rhombohedral HgRb2Cs2Sb2 in No. 166 by r2SCAN+rVV10 => average volume per atom 51.0 A^3/atom
rhombohedral AlIrCaSr in No. 160 by r2SCAN+rVV10 => average volume per atom 30.4 A^3/atom
WPd2 in Immm, +3% biaxial strain in the (001) plane by optB88-vdW => average volume per atom 15.9 A^3/atom
monoclinic Ga2Ni2Cr in No. 6 by r²SCAN => average volume per atom 13.6 A^3/atom
Mg2Ga2S5 in P-3m1 by r2SCAN+rVV10 => average volume per atom 19.9 A^3/atom
TiSSe in No. 164, statistically disordered mixed crystal by r2SCAN+rVV10 => average volume per atom 20.8 A^3/atom
RbKAu2SeS in Amm2, -0.5% biaxial strain in the (001) plane by PET-MAD-S 1.6 (machine-learned potential) => average volume per atom 30.4 A^3/atom
InSeBr in P21/c by r2SCAN+rVV10 => average volume per atom 28.5 A^3/atom
Ca2Rh3IrSb4 in P-4m2 by r²SCAN => average volume per atom 21.2 A^3/atom
tetragonal In3CdLi4 in No. 115 by r2SCAN+rVV10 => average volume per atom 19.0 A^3/atom
orthorhombic CdAg2SiTe4 in No. 40 by PET-OMat-S (machine-learned potential) => average volume per atom 32.9 A^3/atom
rhombohedral Ru12LaB6 in No. 166 by r²SCAN => average volume per atom 12.5 A^3/atom
K2CdPdO4 in P2/m by r²SCAN => average volume per atom 14.0 A^3/atom
rhombohedral PtBa2Si in No. 160 by r2SCAN+rVV10 => average volume per atom 36.3 A^3/atom
rhombohedral In2Al3AsBi4 in No. 160 by PBEsol+D3(BJ) => average volume per atom 31.4 A^3/atom
monoclinic AlSr2GeAs in No. 11 by r2SCAN+rVV10 => average volume per atom 29.3 A^3/atom
cubic potassium silicide in No. 218 by r²SCAN => average volume per atom 31.4 A^3/atom [measured: volume = 31.40 Å³/atom (293 K, diffraction)]
Sc6Ni2Si in Immm by r²SCAN => average volume per atom 19.3 A^3/atom
rhombohedral CuSmPCl in No. 166 by r2SCAN+rVV10 => average volume per atom 21.2 A^3/atom
tetragonal W2Ti in No. 139 by r²SCAN => average volume per atom 15.9 A^3/atom
hexagonal Cu5CoHf3 in No. 189 by r2SCAN+rVV10 => average volume per atom 14.7 A^3/atom
tetragonal dicobalt boride in No. 140 by r²SCAN => average volume per atom 8.6 A^3/atom [measured: volume = 8.85 Å³/atom (diffraction)]
chalcopyrite copper aluminum disulfide in No. 122, ε_biax = +1.5% in the (110) plane by HISS => average volume per atom 18.9 A^3/atom [measured: unstrained CuAlS2 (I-42d): volume = 18.57 Å³/atom (diffraction)]
monoclinic FeK2Cl4 in No. 4 by r2SCAN+U+rVV10 => average volume per atom 28.2 A^3/atom
monoclinic TeSe2 in No. 5 by rVV10 => average volume per atom 29.2 A^3/atom
monoclinic C7H4F2O2 in No. 14 by r2SCAN+rVV10 => average volume per atom 9.9 A^3/atom
calcium metagermanate perovskite in No. 62 by r2SCANh => average volume per atom 10.2 A^3/atom [measured: volume = 10.32 Å³/atom (diffraction)]
tetragonal Y4O3 in No. 139 by OFR2 => average volume per atom 16.0 A^3/atom
christelite (Cu2Zn3(SO4)2(OH)6·4H2O) by r²SCAN => average volume per atom 9.2 A^3/atom
orthorhombic chlorogermane in No. 36, pressurized to 4 GPa by rVV10 => average volume per atom 12.8 A^3/atom
cubic RhTlK2F6 in No. 225 by r²SCAN => average volume per atom 18.4 A^3/atom
monoclinic palladium diselenide by r2SCANh => average volume per atom 21.1 A^3/atom [measured: PdSe2 (Pbca): volume = 21.20 Å³/atom (diffraction)]